With r2SCAN+U ΔSCF, scaled to measurement, we obtain for Sr2LaAlO5 [No. 46] (site: Sr2) an estimated lowest 4f→5d absorption energy of Ce³⁺ of 2.71 eV.
Calculations on Ba5Nb2O10 [No. 36] with r2SCAN+U ΔSCF, scaled to measurement yield an estimated lowest 4f→5d absorption energy of Ce³⁺ of 2.48 eV.
With PBEsol ΔSCF, scaled to measurement, we obtain for Ba4SrH4(CN2)3 [No. 127] an estimated lowest 4f→5d absorption energy of Ce³⁺ of 1.94 eV.
With PBEsol ΔSCF, scaled to measurement, we obtain for BaSi(PO4)2 [No. 12] an estimated lowest 4f→5d absorption energy of Ce³⁺ of 4.21 eV.
With r2SCAN+U ΔSCF, scaled to measurement, we obtain for SrGdO2F [No. 62] an estimated lowest 4f→5d absorption energy of Ce³⁺ of 2.78 eV.
Calculations on Ba3Hf2O7 [No. 139] with r2SCAN+U ΔSCF, scaled to measurement yield an estimated lowest 4f→5d absorption energy of Ce³⁺ of 3.67 eV.
Calculations on SrCa3Lu8O16 [No. 31] with r2SCAN+U ΔSCF, scaled to measurement yield an estimated lowest 4f→5d absorption energy of Ce³⁺ of 2.93 eV.
Calculations on LiGdCl4 [No. 88] with PBEsol ΔSCF, scaled to measurement yield an estimated lowest 4f→5d absorption energy of Ce³⁺ of 3.66 eV.
With r2SCAN+U ΔSCF, scaled to measurement, we obtain for LiSrCaMg2AlN4 [No. 11] an estimated lowest 4f→5d absorption energy of Ce³⁺ of 1.89 eV.
Calculations on K6Li4Ba5Mg5H30 [No. 1] with r2SCAN+U ΔSCF, scaled to measurement yield an estimated lowest 4f→5d absorption energy of Ce³⁺ of 3.09 eV.
Calculations on GdLuO3 [Pnma] (site: Lu) with r2SCAN+U ΔSCF, scaled to measurement yield an estimated lowest 4f→5d absorption energy of Ce³⁺ of 2.55 eV.
With r2SCAN+U ΔSCF, scaled to measurement, we obtain for Li2SrCaGa2N4 [No. 14] (site: Sr) an estimated lowest 4f→5d absorption energy of Ce³⁺ of 2.10 eV.
Calculations on GdLuScH3O3 [No. 44] with r2SCAN+U ΔSCF, scaled to measurement yield an estimated lowest 4f→5d absorption energy of Ce³⁺ of 1.98 eV.